* La2Mg4RhPd (space group No. 38): r²SCAN bulk modulus B0 55 GPa
* LaRh2Pd4 (space group No. 139): MACE-MPA-0 (machine-learned potential) bulk modulus B0 120 GPa
* CuMnGaS3 (space group Cm): r²SCAN bulk modulus B0 75 GPa
* ordered Hf0.5Zr0.5NbSn (space group No. 107): r²SCAN bulk modulus B0 133 GPa
* Ag2SnAsSe4 (space group P1): r²SCAN bulk modulus B0 37 GPa
* ScHf3 (space group No. 194): r²SCAN bulk modulus B0 95 GPa
* orthorhombic SnSe (space group No. 62): HSEsol, Reuss's bound, as under hydrostatic pressure bulk modulus B0 33 GPa; vs measured: bulk modulus = 31.1 GPa (alpha-SnSe, GeS type, orthorhombic Pnma, synchrotron powder XRD in DAC)
* SmRhIn2 (space group No. 63): r²SCAN bulk modulus B0 93 GPa
* Y2AuIr (space group No. 225): r²SCAN bulk modulus B0 116 GPa
* MnGa2Se2S2 (space group No. 5): r²SCAN bulk modulus B0 42 GPa
* RuNiCuAl3 (space group No. 99): HSE bulk modulus B0 160 GPa
* La2MgNi3Ga4 (space group No. 115): r²SCAN bulk modulus B0 90 GPa